Computed values

DFT-r2SCAN predicts that cubic CuSbTe (P213) has an imaginary part of the dielectric constant due to interband transitions at 0.5 eV of 104, an imaginary part of the dielectric constant due to interband transitions at 0.75 eV of 65, an imaginary part of the dielectric constant due to interband transitions at 1 eV of 43, an imaginary part of the dielectric constant due to interband transitions at 1.25 eV of 33, an imaginary part of the dielectric constant due to interband transitions at 1.5 eV of 28 and an imaginary part of the dielectric constant due to interband transitions at 2 eV of 24.

DFT-r2SCAN gives orthorhombic Al3Ni3Zr2Hf (Amm2) an elastic constant C44 of 85.5 GPa, an elastic constant C55 of 107 GPa and an elastic constant C66 of 112 GPa.

r2SCAN+rVV10 gives rhombohedral Al2MgSe4 (R-3m) a splitting between the lowest and next conduction bands at the conduction band minimum of 0.53 eV, a minimum splitting between the top two valence bands near the VBM of 0.00 eV, a minimum eigenvalue of the hole effective-mass tensor of 1.46 m₀, a magnitude of the exchange splitting of the valence band edge of 0.00 eV and an energy separation between the highest and second-highest valence bands at the VBM k-point of 0.00 eV.

GW (G0W0@HSE06) predicts that chalcopyrite zinc silicon arsenide (start: HSE06) has a calculated VBM–CBM gap of 2.07 eV. In experiments on it, the band gap is 1.74 eV (experimental pseudodirect gap quoted from Landolt-Börnstein).

DFT-r2SCAN gives MgV4Ru5 (P4/mmm) a spontaneous magnetization of 0.12 T and a DOS spin polarization at EF of 57 %.

DFT-r2SCAN gives tetragonal Ga6CuY (P4/mmm) an imaginary part of the dielectric constant due to interband transitions at 3 eV of 23 and an imaginary part of the dielectric constant due to interband transitions at 5 eV of 6.3.

DFT-r2SCAN gives orthorhombic ScMnYS4 (Imma) a mean Li half-cell voltage on discharge to 0.05 V of 0.72 V, a Li storage capacity down to 0.05 V of 535 mAh/g and a volume expansion on discharge to 0.05 V vs. Li metal of 41 %.

DFT-r2SCAN predicts that orthorhombic FeZrSi(100) surface (Pnma) (terminated by Zr over Fe) has a directionally averaged tensile surface stress of 1.0 N/m.

r2SCAN+rVV10 predicts that 119Sn Mössbauer spectroscopy of rhombohedral Sn2CuTeS3 (R-3m) has an average Mössbauer isomer shift (IS) referenced to CaSnO3 or SnO2 of 2.11 mm/s.

DFT-r2SCAN gives tetragonal Sn2Cu5Sc (P4/mmm) (remark: metallic, and in good metals electrons carry most of the heat) a Pugh's ductility index (B/G) of 3.20, a compressional wave velocity of 4.43 km s⁻¹, a transverse acoustic velocity of 2.08 km s⁻¹, an average sound speed v_avg of 2.34 km s⁻¹, a Debye temperature (ΘD) of 281 K and a minimum phonon thermal conductivity of 0.77 W/m·K.

DFT-r2SCAN gives MgNi3P2 (C2/m) a density of 5.84 g/cm3, an energy relative to the most stable decomposition products of -2 meV atom⁻¹, an E_coh per atom of 4.34 eV per atom and a density of states at the Fermi energy of 0.43 per eV per atom.

DFT-HSE06 gives orthorhombic CdAgCs2Cl5 (Cmc21) a calculated VBM–CBM gap of 3.89 eV.

DFT-r2SCAN gives tetragonal Rh2Y5Ge (I4/mcm) a real permittivity ε′ at 633 nm of -0.43 and a dielectric loss factor ε″ at 633 nm wavelength of 18.

DFT-r2SCAN predicts that orthorhombic MoLaN3 (Pnma) (non-spin-polarized) has a ΔHf of -0.91 eV per atom.

r2SCAN+rVV10 gives monoclinic C2H6BaN8O4 (C2/c) an elastic constant C11 of 99.0 GPa, an elastic constant C12 of 21.1 GPa, an elastic constant C13 of 28.7 GPa, an elastic constant C22 of 44.1 GPa, an elastic constant C23 of 24.8 GPa and an elastic constant C33 of 75.0 GPa.

r2SCAN+U predicts that Ce2NCl2F (Ibam) has a mean atoms-in-molecules (AIM) charge on Ce of 2.02 e, a mean atoms-in-molecules (AIM) charge on N of -1.63 e, a mean atoms-in-molecules (AIM) charge on Cl of -0.79 e and a mean atoms-in-molecules (AIM) charge on F of -0.83 e.

DFT-r2SCAN gives La2InAl3 (Fmmm) a shear modulus of 46.5 GPa, a tensile modulus of 112 GPa, a Poisson's ratio (μ) of 0.20, a density of 4.92 g/cm3, a bulk modulus B of 59.1 GPa and a universal elastic anisotropy (AU) of 0.33.

DFT-r2SCAN predicts that cubic IrMnMoSi (F-43m) has an unscreened Drude plasma energy of 2.86 eV, a lowest-energy plasmon of 20.22 eV, a solar absorptance of an opaque sample of 47 %, a luminous transmittance of a 10 nm thick film of 12 % and a mean ε2 over 800–2500 nm (interband only, no Drude term) of 14.

DFT-PBEsol predicts that monoclinic ZnHgSe2 (Cm) (4 GPa) has a lowest ω_opt(Γ) (< 0 if imaginary) of 12.50 cm-1.

PET-OMat-S (machine-learned potential) gives a neutral Hf antisite on the Ga site (HfGa) in hexagonal Ga3Ti7Hf3Sb3 (P-62m) (supercell size: 32 atoms, reference: pure elements) an E_form of 2.22 eV.

DFT-HSE06 gives Bi6TcO12 (P-1) a calculated VBM–CBM gap of 1.60 eV.

r2SCAN+U+rVV10 predicts that triclinic CoSb2S2O4F12 (P-1) has a separation of the two highest valence bands in the VBM spin channel of 0.07 eV and a depth of the opposite-spin valence-band top below the VBM of 0.07 eV.

DFT-HSE06 gives vanadium on the Si site complexed with B on the Si site in 4H-silicon carbide a complex binding energy for Fermi energy at the valence band edge (positive = bound) of 0.28 eV, a complex binding energy for Fermi energy at mid-gap (positive = bound) of 0.12 eV, a complex binding energy for Fermi energy at the conduction band edge (positive = bound) of -0.39 eV and a complex binding energy for neutral defects (positive = bound) of 1.36 eV.

DFT-r2SCAN gives monoclinic NpTh2Rb3N6 (C2/m) a hole effective mass along [010] of 1.0 m₀ and a mh* along a of 1.1 m₀.

DFT-r2SCAN gives Na2HfSe2S (C2/m) a Bader volume averaged over Na sites of 9.3 Å3, a Bader volume averaged over Hf sites of 13.0 Å3, a Bader volume averaged over Se sites of 35.8 Å3 and a Bader volume averaged over S sites of 32.5 Å3.

r2SCAN+rVV10 with HSE06 band edges gives an O vacancy (VO) in monoclinic C11H10O3 (P21) (Wyckoff position 2a at (0.21, 1.0, 0.91), chemical potentials set by the host's decomposition phases) (remark: Its formation energy is below zero at every Fermi level, so either the crystal takes up this defect in bulk, or a competing phase that would limit it isn't listed) a defect formation energy with EF halfway between the VBM and CBM of -0.36 eV.

DFT-r2SCAN gives monoclinic Sn2La4Si (C2/m) a density of states at the Fermi level of 0.48 per eV per atom.

DFT-HSE06 predicts that monoclinic Cu3CsS2 (C2/m) has a lowest ω_opt(Γ) (< 0 if imaginary) of 24.96 cm-1.

DFT-r2SCAN gives triclinic NH4ZnBP2O8 (P-1) an rms displacement u_rms of P along [100] at T = 298 K of 0.082 angstrom, a square root of the b-axis mean-square displacement of P at 298 K of 0.090 angstrom, a root-mean-square displacement of phosphorus along the c axis at 298 K of 0.089 angstrom, an rms displacement u_rms of O along [100] at T = 298 K of 0.107 angstrom, a square root of the b-axis mean-square displacement of O at 298 K of 0.108 angstrom and a root-mean-square displacement of oxygen along the c axis at 298 K of 0.111 angstrom.

r2SCAN+rVV10 with HSE06 band edges gives Pb(001) on HfSiO4(100) (zircon structure) an n-type Schottky barrier of 2.21 eV.

DFT-r2SCAN predicts that rhombohedral Ga4CuPt2Sr (R-3m) (remark: metallic, and in good metals electrons carry most of the heat) has a Pugh's ductility index (B/G) of 3.44, a compressional wave velocity of 3.48 km s⁻¹, a transverse acoustic velocity of 1.59 km s⁻¹, an average sound speed v_avg of 1.80 km s⁻¹, a Debye temperature (ΘD) of 203 K and a minimum phonon thermal conductivity of 0.54 W/m·K.

r2SCAN+rVV10 with HSE06 band edges predicts that the orthorhombic SrZnO2(101)/tetragonal InGaSb2(100) [zincblende (110)] heterojunction has an Ev(SrZnO2) - Ev(InGaSb2) of -1.62 eV and an Ec(SrZnO2) - Ec(InGaSb2) of 2.13 eV.